First-principles data

Within r2SCAN+rVV10, PaIn2Br6 in P2_1/c is found to have a rms displacement along one axis at 0 K (In) of 0.063 Å, a rms displacement along one axis at 0 K (Pa) of 0.039 Å and a rms displacement along one axis at 0 K (Br) of 0.060 Å.

Within r2SCAN with HSE06 band edges, a missing Zn atom in barium zinc fluoride in Cmc2_1 (remark: further charges may be stable) is found to have a transition level above valence band (-1/-2) of 2.29 eV and a transition level below conduction band (-1/-2) of 4.85 eV.

SnHf2Se4Te2 in C2/m was studied in rVV10, where its volume equals 29 Å³ per atom.

Measurements on CaNiN (P42/mmc) find a volume of 14.98 Å³/atom (diffraction). Within GGA-PBEsol, calcium nickel nitride in P4/mmm is found to have a volume of 15 Å³ per atom.

Within HSE, ordered In0.5Al0.5P0.5Sb0.5 in R3m is found to have a calculated smallest direct gap of 0.340 eV.

the V6SiSb (100) surface in Pm-3 (top layer V2Sb, then V) was studied in r²SCAN, where its work function equals 4.2 eV.

Within GAM, SrTe3 in P-42_1m is found to have a formation energy of -0.5 eV per atom.

P-type conduction in GaGeSb in P-3m1 was studied in r2SCAN + spin-orbit coupling (remark: The undoped crystal's own electrons and holes change the coefficient by 10 μV/K or more up to 10²⁰ per cm³ at 300 K, up to 10²⁰ at 600 K and up to 10²⁰ at 900 K, and the second set's often at heavier doping and lower temperature too. Those values hang on the overlap, and on giving electrons and holes the same relaxation time. r2SCAN can close a real gap), where its Seebeck coefficient at 900 K (doping 1e+18 per cm³) equals 0 μV/K, its Seebeck coefficient at 900 K (doping 1e+19 per cm³) equals 2 μV/K, its Seebeck coefficient at 900 K (doping 1e+20 per cm³) equals 28 μV/K and its Seebeck coefficient at 900 K (doping 1e+21 per cm³) equals 71 μV/K.

a-HfO2-Ta2O5-Al2O3-ZrO2 (molar ratio 47.1:19:11.8:22.2) was studied in r²SCAN (remark: a learned potential made the glass), where its static dielectric constant equals 19.793.

Ia-3 In2O3(110) on Ia-3 Lu2O3(110) was studied in r2SCAN+rVV10, where its work of separation equals 3.21 J/m², its shortest distance across equals 2.14 Å and its interface dipole equals 1.12 eV.

AgDyTe2 in P-42_1m was studied in r2SCAN and r2SCAN+rVV10, where its largest Pockels coefficient equals 1.18 pm/V, its largest n3r equals 36.1 pm/V and its largest n3r over the permittivity along the field equals 1.99 pm/V.

Within r²SCAN, HfSc2MgO6 in R3 is found to have an elastic constant (C11) of 315 GPa, an elastic constant (C12) of 146 GPa, an elastic constant (C13) of 104 GPa, an elastic constant (C33) of 258 GPa, an elastic constant (C44) of 84.7 GPa and an elastic constant (C14) of 13.4 GPa.

AgCu7 in I4/mmm was studied in r²SCAN, where its rms displacement along one axis at 298 K (Cu) equals 0.085 Å and its rms displacement along one axis at 298 K (Ag) equals 0.079 Å.

Within r²SCAN, BiGa2Rh5Y2 in P4/mbm is found to have a bulk modulus of 145 GPa.

K6NbAs3O in P213 was studied in r2SCAN+rVV10, where its bulk over shear modulus equals 1.84, its longitudinal sound speed equals 3.68 km/s, its transverse sound speed equals 2.07 km/s, its mean sound speed equals 2.30 km/s, its Debye temperature equals 220 K and its minimum lattice thermal conductivity equals 0.45 W/(m K).

Within r2SCAN+rVV10, PaCr2Tl3Se6 in C2/m is found to have a mean Bader basin volume (Tl) of 29.6 Å³, a mean Bader basin volume (Cr) of 11.8 Å³, a mean Bader basin volume (Pa) of 20.1 Å³ and a mean Bader basin volume (Se) of 28.7 Å³.

Within r²SCAN, Li4SmY3S8 in R-3m is found to have a hole mass (in the ab plane) of 2.3 m_e and a hole mass (along c) of 0.45 m_e.

the Na2VO8P2 (010) surface in P2_1/c (top layer Na, then O and O, from the bulk band edges) was studied in HSE, where its surface ionization energy equals 6.5 eV.

YW2MoO8 in P2/c was studied in r2SCAN+U, where its mean Bader basin volume (Y) equals 12.2 Å³, its mean Bader basin volume (W) equals 9.9 Å³, its mean Bader basin volume (Mo) equals 12.7 Å³ and its mean Bader basin volume (O) equals 12.9 Å³.

Within r²SCAN, Ag4NiIn3 in P2/m (+3% biaxial strain in the (100) plane) is found to have a lattice constant a of 4.597 Å, a lattice constant b of 3.487 Å, a lattice constant c of 9.687 Å, a density of 9.085 g/cm³, a mean distance to the nearest neighbour of 2.782 Å and a shortest distance from Ag to its first shell of neighbours of 2.868 Å.

Substitutional Sr on the Na site in Na2KBO3 in Pmmn (1/8 substitution) was studied in r2SCAN+D4 (remark: doubtful), where its net spin moment of the cell equals 0.000 μB and its largest spin moment on one atom equals 0.000 μB.

a D019 Ti3Al (0001)/trigonal SiTe2 (0001) junction was studied in r2SCAN+rVV10, where its work of separation equals 2.68 J/m², its shortest distance across equals 2.56 Å and its contact potential equals -0.72 eV.

LiBSe3 in P-1 was studied in r²SCAN, where its electron mass (at 5° from [1−10]) equals 0.21 m_e, its electron mass (at 3° from c) equals 2.1 m_e and its electron mass (at 20° from [110]) equals 18 m_e.

Within r²SCAN, Ag5Cl2F5 in P-1 is found to have a magnetisation of 0.002 T and a spin polarisation at Fermi level of 18 %.

IrLa2Si3 in P6/mmm was studied in r²SCAN, where its permittivity at 633 nm (ε1) equals 5.5 and its permittivity at 633 nm (ε2) equals 22.

Within r2SCAN + spin-orbit coupling, AlSiP3 in Pnma (remark: The undoped crystal's own electrons and holes change the coefficient by 10 μV/K or more up to 10¹⁸ per cm³ at 600 K and up to 10¹⁹ at 900 K, and the second set's often at heavier doping and lower temperature too. Those values hang on the gap, and on giving electrons and holes the same relaxation time. r2SCAN usually makes a gap too narrow. HSE06 gives these bands a gap of 0.87 eV) is found to have a undoped Seebeck coefficient (c, 300 K) of 157 μV/K, a undoped Seebeck coefficient (c, 600 K) of 144 μV/K and a undoped Seebeck coefficient (c, 900 K) of 136 μV/K.

Within HSE, the inner-shell 3d5/2 electrons of Se atoms in Cd2MgSe2S in Cmc2_1 is found to have a binding energy from the valence band top of 51.97 eV.

InPd4La2Ge3 in P-4m2 was studied in r²SCAN, where its wavelength (dip in reflectance) equals 420 nm and its reflectance (dip in reflectance) equals 35 %.

Within r2SCAN+rVV10, a tetragonal Sn (100)/antifluorite Ir2P (110) junction, fit 4 is found to have a work of separation of 2.58 J/m², a shortest distance across of 2.67 Å and a contact potential of -1.15 eV.

Within r2SCAN+rVV10, a hexagonal Zn (0001)/orthorhombic ZnSiN2 (100) junction is found to have a shortest distance across of 1.99 Å and an interface dipole of -0.328 eV.

Within r2SCAN + spin-orbit coupling, PbLi2SiSeS3 in Cm is found to have a valence spin splitting of 3 meV, a valence spin splitting coefficient α of 0.10 eV Å and a conduction spin splitting of 790 meV.

Experiment gives In2HgTe4 (I-42m) a band gap of 0.9 eV (defect stannite, single crystal, 300 K, direct, E perpendicular to c, electroreflectance). Within evGW0, In2HgTe4 in I-42m (geometry from r2SCAN plus rVV10 nonlocal correlation) is found to have a calculated band gap of 1.4 eV.